Calculated properties

compound; space group; case; method; remark; result; measured
NaErS2O8; P21/m; -; HSE06; 4f levels left out; calculated energy gap 7.75 eV; -
RhSr2O4; I41/acd; -; r2SCAN; -; "arithmetic mean of the phonon frequencies 281 cm-1; Debye temperature from the mean lattice vibrational frequency 540 K; maximum phonon gap 25 cm-1; ZPE 52.3 meV/atom; specific heat cv at 298 K 0.427 J g⁻¹ K⁻¹"; Debye temperature 440 K (roughly, from the low-temperature heat capacity, on a single crystal)
Cd2LiRbCl6; C2/c; -; r²SCAN+rVV10; -; "number of 4p electrons per rubidium atom in filled states 6.0; barycentre of the filled part of the Rb 4p band referenced to the valence band edge Ev -8.26 eV; number of 4d electrons per cadmium atom in filled states 10; barycentre of the filled part of the Cd 4d band referenced to the valence band edge Ev -6.64 eV; number of 3p electrons per chlorine atom in filled states 5.7; barycentre of the filled part of the Cl 3p band referenced to the valence band edge Ev -1.22 eV"; -
Al2CuPd6; P42/mnm; -; r2SCAN; -; "imaginary dielectric function ε2 (interband only) at 3 eV 9.1; imaginary dielectric function ε2 (interband only) at 5 eV 5.6"; -
Cu3NiLa2Ge4; P-4m2; -; r2SCAN; -; "L* value 76; color coordinate a* 0.00; yellowness (b*) 2; CIELAB chroma 2"; -
LiYBaTe3; P21/m; -; PBEsol; -; electron band mass 0.40 mₑ; -
Ga2Sr3P4; Pnnm; conduction-band electrons; HSE06 + spin-orbit coupling; -; "300 K Seebeck coefficient when doped to 1e+18 carriers per cubic centimeter -485 μV/K; 300 K Seebeck coefficient when doped to 1e+19 carriers per cubic centimeter -290 μV/K; 300 K Seebeck coefficient when doped to 1e+20 carriers per cubic centimeter -117 μV/K; 300 K Seebeck coefficient when doped to 1e+21 carriers per cubic centimeter -15 μV/K"; -
hexagonal LaCu2 (10-10)/tetragonal GeO2 (100) stack; -; -; r²SCAN+rVV10; -; "minimum interfacial distance 2.39 Å; interfacial dipole -2.39 eV"; -